formula; space group; case; theory; remark; result; lab value
triclinic SrFe(PO4)2; P-1; -; r2SCAN+U; -; conduction-band effective mass 11.00 m₀; -
tetragonal ordered Pd3Ga0.75Al0.25; P4/mmm; -; r²SCAN; -; "volume-normalised absorption cross-section of a small spherical particle in water over 400–700 nm 13 μm²/μm³; volume-normalised absorption cross-section of a small spherical particle in water over 700–1350 nm 4.8 μm²/μm³"; -
monoclinic Mg2ZrO4; C2/m; T = 600 K; r²SCAN; -; "κ_L along a 4.3 W/m-K; lattice contribution to the b-axis thermal conductivity 7.8 W/m-K; c-axis lattice thermal conductivity 5.6 W/m-K"; -
MoO2Br2; Cc; -; r2SCAN+rVV10; without LO-TO splitting; highest optical phonon frequency at Γ 943 1/cm; -
Mn6Co5Ga; Cmmm; -; r²SCAN; -; formation energy per atom -0.19 eV/atom; -
orthorhombic TiFeSi2; Pbam; -; r²SCAN; metallic, and in good metals electrons carry most of the heat; "ratio of bulk to shear moduli (K/G) 1.41; longitudinal sound velocity 7.90 km s⁻¹; transverse speed of sound 4.77 km s⁻¹; average speed of sound 5.27 km s⁻¹; T_D 671 K; minimum lattice contribution to the thermal conductivity 1.8 W/m-K"; -
Re(0001) coating on TiO2-terminated cubic perovskite-structured BaTiO3(001); -; -; r2SCAN+rVV10 with HSE06 band edges; -; Schottky barrier to the conduction band 0.151 eV; -
rhombohedral Ag3Zn2Al6; R-3m; -; r²SCAN; -; "CIE 1976 lightness 92; CIE 1976 a* coordinate 1; b* (CIELAB color) 0.00; CIELAB chroma C* 1"; -
orthorhombic PtGeS (100); Pca21; -; HSE06, as a correction to r2SCAN+rVV10; -; "surface HSE06-calculated ionization energy (IE) 5.95 eV; surface electron affinity (EA) from the HSE06 hybrid functional 4.53 eV"; -
monoclinic Y6AsP3Se2; C2/m; -; r²SCAN; -; "Y 4d contribution to N(E_F) in states per eV per Y atom 0.46; As 4s contribution to N(E_F) in states per eV per As atom 0.002; As 4p contribution to N(E_F) in states per eV per As atom 0.082; P 3p contribution to N(E_F) in states per eV per P atom 0.065; Se 4p contribution to N(E_F) in states per eV per Se atom 0.069"; -
tetragonal Cs2Rb4Au2O; I4/mmm; -; r²SCAN; -; density of states at the Fermi energy 0.66 per eV per atom; -
glassy Si23Al9.7Li4.5O62.8; -; -; r2SCAN+rVV10; a learned potential made the glass; "Born effective charge averaged over Al atoms 2.66 e; Born effective charge averaged over Li atoms 1.07 e; Born effective charge averaged over O atoms -1.65 e; Born effective charge averaged over Si atoms 3.16 e"; -
amorphous Ta58Ge30Zr12 oxide; -; -; r2SCAN+rVV10; a learned potential made the glass; "high-frequency relative permittivity (ε_∞) 3.79; static dielectric constant 14.2"; -
trigonal Sn2GeBr6; P-3m1; -; r2SCAN+rVV10; -; "number of electrons in occupied 5s states per Sn atom 2.0; VBM-referenced center of mass of the occupied Sn 5s partial DOS -4.95 eV; number of electrons in occupied 5p states per Sn atom 1.5; number of electrons in occupied 4s states per Ge atom 2.0; VBM-referenced center of mass of the occupied Ge 4s partial DOS -6.43 eV; number of electrons in occupied 4p states per Ge atom 1.6"; -
tetragonal YPt2GeSi; P4/nmm; -; r²SCAN; -; "Y 4d contribution to N(E_F) in states per eV per Y atom 0.67; Pt 5d contribution to N(E_F) in states per eV per Pt atom 0.38; Ge 4s contribution to N(E_F) in states per eV per Ge atom 0.046; Ge 4p contribution to N(E_F) in states per eV per Ge atom 0.46; Si 3p contribution to N(E_F) in states per eV per Si atom 0.22"; -
demicheleite-(Cl) (bismuth sulfochloride); -; T = 300 K; r2SCAN+rVV10; -; "phonon frequency below which 50% of the heat is carried 29 1/cm; phonon frequency below which 90% of the heat is carried 89 1/cm"; -
triclinic C18H20N4O6; P-1; -; HSE06; -; computed band-gap energy 3.37 eV; -
L21 VNi2Sn; -; -; r²SCAN; -; min. optical phonon freq. at Γ (imag. as negative) 96.36 1/cm; -
hexagonal Sc3IrAl3Si2; P-62m; -; r²SCAN; -; "N(E_F) with SOC 0.28 per eV per atom; spin-orbit-corrected cohesive energy E_coh 5.20 eV/atom"; -
CdMn2Cl6; P-31m; -; r2SCAN+U+rVV10; -; "ΔE_hull 4 meV/atom; theoretical density 3.42 g/cc"; -
monoclinic Zr5N6; C2/m; -; r²SCAN; -; "average Bader charge of Zr 2.19 e; average Bader charge of N -1.83 e"; -
ferroelectric lithium niobate; R3c; -; r²SCAN; -; computed band-gap energy 4.00 eV; band gap 3.76 eV (powder, diffuse reflectance)
MnCoNiAl; F-43m; -; r²SCAN; -; "Mn 3d contribution to N(E_F) in states per eV per Mn atom 0.19; Co 3d contribution to N(E_F) in states per eV per Co atom 0.17; Ni 3d contribution to N(E_F) in states per eV per Ni atom 0.10; Al 3p contribution to N(E_F) in states per eV per Al atom 0.19"; -
rhombohedral ordered Cd0.25Zn0.75O; R3m; -2.4% (11-20) biaxial strain, out-of-plane dimension fixed; r²SCAN; -; computed band-gap energy 0.53 eV; Cd0.25Zn0.75O (alloy, P63mc): band gap 2.46 eV (film, near-band-edge luminescence)
C32H28Br2CuN4; P-1; -; r2SCAN+rVV10; -; hole effective mass m_h* at 2° to the [110] axis 31 m₀; -
Pn-3m SiC2N4(100) on Pmn21 Ag3PS4(100); -; -; r2SCAN+rVV10 with HSE06 band edges; -; "valence band step from the substrate to the film -1.45 eV; conduction band step from the substrate to the film 1.81 eV"; -
monoclinic CaMg3GeN4; Cm; -; r²SCAN; -; elastic modulus c46 8.1 GPa; -
rhombohedral vanadium diselenide (VSe2); R3m; nanosheet, 1 layer thick; rVV10; -; maximum spin magnetic moment on a single atom 0.989 μB; -
trigonal BaDyIO6; P312; -; r²SCAN; -; "distance between the nearest iodine and oxygen atoms 1.89 Å; distance between the nearest dysprosium and oxygen atoms 2.26 Å; distance between the nearest barium and oxygen atoms 2.72 Å"; -
CaMg3Zn; P21/m; (010) surface, 6.4 Å film; BEEF-vdW; -; workfunction 3.44 eV; -
monoclinic ordered InSe0.5S0.5; P2/m; -; r²SCAN; doubtful: it relaxed to a cell whose proportions differ from the given one's by over 8%; conduction-band effective mass 0.32 m₀; -
orthorhombic NiSn2; Cmce; -; r²SCAN; -; "interband part of Im ε(ω) at a photon energy of 0.5 eV 62; interband part of Im ε(ω) at a photon energy of 0.75 eV 38; interband part of Im ε(ω) at a photon energy of 1 eV 35; interband part of Im ε(ω) at a photon energy of 1.25 eV 27; interband part of Im ε(ω) at a photon energy of 1.5 eV 27; interband part of Im ε(ω) at a photon energy of 2 eV 34"; -